Computed values

r2SCAN+rVV10 run on alpha-WSnO4 (remark: doubtful) finished: directionally averaged hole effective mass (harmonic mean) = 2.212 m_e
DFT-r2SCAN run on BaNiO2 (space group Cmcm, orthorhombic), biaxially strained by +1.6% in the (100) plane (remark: doubtful) finished: directionally averaged hole effective mass (harmonic mean) = 1.417 m_e
DFT-r2SCAN run on MgPd2In3 (space group Cmcm, orthorhombic), (001) facet finished: work function φ = 4.2 eV
r2SCAN+rVV10 run on SnSb2Te3 (space group P-3m1) finished: interband ε2 averaged over 800–2500 nm = 18
DFT-PBEsol run on MgAl2GeN4 (space group Pmn2_1, orthorhombic), temperature: 300 finished: largest principal value of the PBEsol BTE lattice thermal conductivity tensor at 300 K = 81.22 W/(m·K), average lattice thermal conductivity of the isotopically pure crystal at 300 K (BTE, PBEsol) = 86.17 W/(m·K), relative contribution of four-phonon processes to the scattering of heat-carrying modes at 300 K, from the Boltzmann transport equation with the PBEsol functional = 1.9 %, mean free path at which the normalised cumulative κph reaches 0.5 at 300 K in PBEsol BTE calculations = 312.3 nm, PBEsol lattice thermal conductivity κa at T = 300 K from the Peierls–Boltzmann equation = 81.22 W/(m·K), b-axis lattice thermal conductivity κ_lat at 300 K (PBEsol, phonon BTE) = 74.39 W/(m·K)
r2SCAN+U and HSE06 run on Rb2NaCoF6 (space group Immm, orthorhombic) finished: highest longitudinal-optic (LO) polar mode frequency = 549 1/cm
r2SCAN with HSE06 band edges run on half-Heusler TiCoSb (space group F-43m), Ge on Sb's site, in the growth that favours it most finished: formation energy with the Fermi level at midgap = 0.08 eV
DFT-r2SCAN run on scandium pyrosilicate (space group P2_1/c, monoclinic) finished: cell volume per atom = 11 Å³/atom [measured: Sc2Si2O7 (C2/m): volume 11.47 Å³/atom (diffraction)]
DFT-r2SCAN run on LaMg2Zn2Sn2 (space group R-3m, rhombohedral) finished: heat of formation = -0.3 eV atom⁻¹
r2SCAN+rVV10 with HSE06 band edges run on Pnma GdScO3(001) on R-3m Ba2NF(10-14) (remark: 4f levels left out) finished: valence band offset ΔEv (positive if lower in Ba2NF) = -1.84 eV, conduction band offset ΔEc (positive if lower in Ba2NF) = 2.61 eV
DFT-r2SCAN run on Sc5Pt4Si6 (space group Immm, orthorhombic) finished: cell volume per atom = 17 Å³/atom
DFT-HSE06 run on KGe3As3 (space group Pnma, orthorhombic) finished: calculated band gap Eg = 1.2 eV
r2SCAN+U run on VOF (space group P21/c) finished: net magnetization = 0.7 μ_B/atom
DFT-PBEsol run on Sn2AsS (space group R-3m, rhombohedral), uniaxial strain ∥ [11-20]: -3.6%, transverse dimensions constant finished: minimum optical phonon frequency ω_min at the Γ point (imaginary modes negative) = 66.00 1/cm
DFT-r2SCAN run on Nd(SeO3)Cl (space group Pnma, orthorhombic) finished: mean Bader charge on neodymium atoms = 2.29 e, mean Bader charge on selenium atoms = 2.11 e, mean Bader charge on chlorine atoms = -0.75 e, mean Bader charge on oxygen atoms = -1.22 e
DFT-r2SCAN run on Ag2PuO4 (space group P2/m, monoclinic) finished: average electron effective mass = 6.90 m_e